Simulation summary

At the DFT (LDA) level, monoclinic ZnWO4 (-1.2% uniaxial strain along [001]) shows a cell volume per atom of 10.6 Å^3/atom. As measured, unstrained ZnWO4 (P2/c) has a volume of 11.07 Å³/atom (293 K, diffraction).
At the MACE-MPA-0 (machine-learned potential) level, CuAl in Pm shows a cell volume per atom of 13.6 Å^3/atom. Experiment gives CuAl (C2/m) a volume of 14.03 Å³/atom (diffraction).
According to DFT (r2SCAN), Zn7Mn9S16 in P-4 has a cell volume per atom of 20.6 Å^3/atom.
According to DFT (r2SCAN), Au2Ag2Ga in Cmcm has a cell volume per atom of 17.8 Å^3/atom.
According to DFT (r2SCAN), Ni6Pd2Pt in P42/mnm has a cell volume per atom of 12.2 Å^3/atom.
According to DFT (r2SCAN), AgCu2InBi2 in P-4m2 has a cell volume per atom of 22.2 Å^3/atom.
According to DFT (PBEsol), Sr2Pd2Al in Fdd2 has a cell volume per atom of 23.9 Å^3/atom. Experiment gives Sr2Pd2Al (Fdd2) a volume of 24.52 Å³/atom (293 K, diffraction).
According to r2SCAN+rVV10, ZnGeO3 ilmenite has a cell volume per atom of 9.8 Å^3/atom.